Simulation summary

compound, symmetry, case, method, result, lab value
La5Si2Bi2(001) slab, "Cmce, No. 64", 2 La termination above Si, r²SCAN+rVV10, electron work function 2.47 eV, -
Y5Pt2O12, "C2/m, No. 12", -, r²SCAN, occupation n_4d per Y atom 1.1; normalized first moment of the occupied Y 4d projected density of states about EF -2.69 eV; occupation n_5d per Pt atom 7.5; normalized first moment of the occupied Pt 5d projected density of states about EF -4.24 eV; occupation n_2p per O atom 4.9; normalized first moment of the occupied O 2p projected density of states about EF -2.65 eV, -
Cr2SiO4, "Fddd, No. 70", -, HSE, atomic volume 11.1 Å³/atom, volume 10.89 Å³/atom (diffraction)
C30H36N2O2, "P-1, No. 2", -, HSE, calculated bandgap 3.31 eV, -
Mg5Hf3(110) slab, "P4/mmm, No. 123", t_film = 8.8 Å, HSEsol, electron work function 3.72 eV, -
Y2MgMnO6, P21/c, -, r²SCAN+U, mean force-constant self-term for Y 222 N/m; mean force-constant self-term for Mg 199 N/m; mean force-constant self-term for Mn 485 N/m; mean force-constant self-term for O 204 N/m, -
CrSbO4, "P2_1/c, No. 14", -, r²SCAN+U, antiferromagnetic transition temperature 23 K; mean-field critical temperature 33 K; ΘCW -33 K; magnon bandwidth W 6.3 meV; maximum spin-wave velocity 2.9 km/s; lowest spin-wave speed c_min 1.5 km/s, -
ZnFeGeO4, "P4_122, No. 91", -, r²SCAN+U, DOS effective mass md* of the conduction band 0.30 m₀; effective conduction band density of states (300 K) 4e+18 per cm³; separation between the lowest conduction band and the next one of the same spin 2.10 eV; hole DOS mass mdh 23 m₀; VB effective density of states at room temperature 2.8e+21 per cm³; separation of the two highest valence bands in the VBM spin channel 0.00 eV, -
CdLa3O, "Pm-3m, No. 221", -, AM05, atomic volume 25.2 Å³/atom, -
K2PdP2S6, "Pnma, No. 62", -, r²SCAN+rVV10, atomic volume 24.8 Å³/atom, -
Zn2InF8, P-1, -, r²SCAN+rVV10, single-layer total magnetization 1 μB per formula unit; layer thickness between outermost atomic planes 4.32 Å; basal spacing of the crystal 4.33 Å; min. interlayer contact length 2.73 Å, -
TlVO2(SO4)·3H2O, P21, -, r²SCAN, band gap pressure coefficient -114 meV/GPa; calculated bandgap volume deformation potential αV 3.72 eV; calculated slope of the minimum direct gap vs. ln(V/V0) 3.89 eV; inverse volume compressibility 32.7 GPa, -
Zr4ZnSi, "P4/mcc, No. 124", -, r²SCAN, R at λ = 450 nm 49 %; R at λ = 550 nm 54 %; R at λ = 633 nm 57 %; R at λ = 650 nm 58 %, -
Ta3MoCo2, "Fmm2, No. 42", -, r²SCAN, R at λ = 450 nm 56 %; R at λ = 550 nm 60 %; R at λ = 633 nm 60 %; R at λ = 650 nm 61 %, -
Li3NbO4, I-43m, interstitial O, HSE, "zero-phonon line energy E_ZPL for capture of an electron by the defect with charge +1 4.47 eV; lattice reorganization energy λ (e⁻ capture, initial q = +1) 1.69 eV; avg. phonon energy (e⁻ capture at q = +1) 91 meV; lower-bound Huang-Rhys factor for capture of an electron by the defect with charge +1 18.6; classical ΔEb for nonradiative electron capture at charge +1 1.14 eV; peak photon energy emitted if electron capture by the +1 charge state is radiative 2.78 eV", -
CaMnGe2O6, C2/c, -, r²SCAN+U, maximum phonon frequency 887 1/cm; highest long-wavelength LO phonon frequency ωLO 866 1/cm; arithmetic mean of the phonon frequencies 370 1/cm; Debye temperature θD from the average phonon frequency 711 K; maximum phonon gap 157 1/cm; zero-point vibrational energy 68.9 meV/atom, -